Simulation summary

Calculations on TaCo3S4 in #215 (cell parameters taken from VCo3S4) with PBEsol+DMFT yield a Sommerfeld coefficient of 22.272 mJ/(mol K²).
With DFT (r2SCAN), we obtain for epsilon-FeSi-type NiSi a lowest zone-centre optic mode frequency (negative when imaginary) of 121.4 cm⁻¹, a directionally averaged linear coefficient of thermal expansion (CTE) at room temperature of 12.39 ×10⁻⁶ K⁻¹, a mode-averaged Grüneisen parameter at room temperature of 2.254, a C_P(T = 300 K) of 45.88 J/(mol K) and a third-law entropy at 298.15 K of 51.18 J/(mol K). Measurements on NiSi (Pnma) find a linear thermal expansion coefficient of 12 10⁻⁶/K (approximate average for polycrystalline thin film), a heat capacity of 10.9 cal/(mol K) (293 K) and a standard entropy of 47.58 J/(mol K) (298.15 K, adiabatic calorimetry).
Calculations on La2FeGa3 in P63/mmc with DFT (r2SCAN) yield an E above hull of 172 meV atom⁻¹, a cohesion energy of 3.98 eV/atom, a Fermi-level density of states of 0.44 per eV per atom, a bare electronic specific heat coefficient γ of 6.18 mJ/(mol K²) and a crystal density of 7.17 g/cc.
Calculations on Tl2PdCl4 in #123 with r2SCAN+rVV10 yield a constant-volume heat capacity at 50 K of 86.1 J/(mol K), a constant-volume heat capacity at 100 K of 127.4 J/(mol K), a constant-volume heat capacity at 200 K of 157.5 J/(mol K), a constant-volume heat capacity at 298 K of 166.6 J/(mol K), a constant-volume heat capacity at 600 K of 172.2 J/(mol K) and a constant-volume heat capacity at 1000 K of 173.6 J/(mol K).
Calculations on LaTaIr in #129 with DFT (r2SCAN) yield an E above hull of 67 meV atom⁻¹, a cohesion energy of 6.92 eV/atom, a Fermi-level density of states of 0.71 per eV per atom, a bare electronic specific heat coefficient γ of 5.01 mJ/(mol K²), a crystal density of 11.93 g/cc and a formation energy with SOC of -0.598 eV/atom.
With PET-OMAD-S (machine-learned potential), we obtain for Sc2InN3 in #47 a lowest zone-centre optic mode frequency (negative when imaginary) of 110.1 cm⁻¹, a directionally averaged linear coefficient of thermal expansion (CTE) at room temperature of 9.600 ×10⁻⁶ K⁻¹, a mode-averaged Grüneisen parameter at room temperature of 1.949, a C_P(T = 300 K) of 121.26 J/(mol K) and a third-law entropy at 298.15 K of 114.90 J/(mol K).
Calculations on PdSn2 in I41/acd with DFT (r2SCAN) yield an E above hull of 7 meV atom⁻¹, a cohesion energy of 3.87 eV/atom, a Fermi-level density of states of 0.34 per eV per atom, a bare electronic specific heat coefficient γ of 2.43 mJ/(mol K²), a crystal density of 8.72 g/cc and a formation energy with SOC of -0.323 eV/atom. Measurements on PdSn2 (I41/acd) find a Sommerfeld coefficient of 5.13 mJ/(mol K²) (at low temperatures, from the heat capacity, on a single crystal) and a formation enthalpy of -0.518 eV per atom (at 300 K, by direct drop calorimetry).
Calculations on the (101) surface of NaFeP in P4/nmm (16.4 Å film) with PBEsol+DMFT yield a Sommerfeld coefficient of 8.184 mJ/(mol K²).
With DFT (r2SCAN), we obtain for Ca3Cu2O4Cl2 in #139 a vib. entropy (50 K) of 14 J/(mol K), a vib. entropy (100 K) of 69 J/(mol K), a vib. entropy (200 K) of 185 J/(mol K), a vib. entropy (298 K) of 273 J/(mol K), a vib. entropy (600 K) of 449 J/(mol K) and a vib. entropy (1000 K) of 585 J/(mol K).
With PET-OMAD-S (machine-learned potential), we obtain for SrLi in #123 a directionally averaged linear coefficient of thermal expansion (CTE) at room temperature of 29.02 ×10⁻⁶ K⁻¹, a mode-averaged Grüneisen parameter at room temperature of 0.970, a C_P(T = 300 K) of 49.10 J/(mol K) and a third-law entropy at 298.15 K of 83.02 J/(mol K).
Calculations on Fe5Rh2Pt in #139 with DFT (r2SCAN) yield an E above hull of 32 meV atom⁻¹, a cohesion energy of 5.19 eV/atom, a Fermi-level density of states of 0.75 per eV per atom, a bare electronic specific heat coefficient γ of 14.16 mJ/(mol K²), a crystal density of 10.68 g/cc and a formation energy with SOC of -0.199 eV/atom.
With PET-OMAD-S (machine-learned potential), we obtain for GaAl3Sb3As in Pm a lowest zone-centre optic mode frequency (negative when imaginary) of 47.47 cm⁻¹, a directionally averaged linear coefficient of thermal expansion (CTE) at room temperature of 4.449 ×10⁻⁶ K⁻¹, a mode-averaged Grüneisen parameter at room temperature of 0.509, a C_P(T = 300 K) of 183.76 J/(mol K) and a third-law entropy at 298.15 K of 264.64 J/(mol K).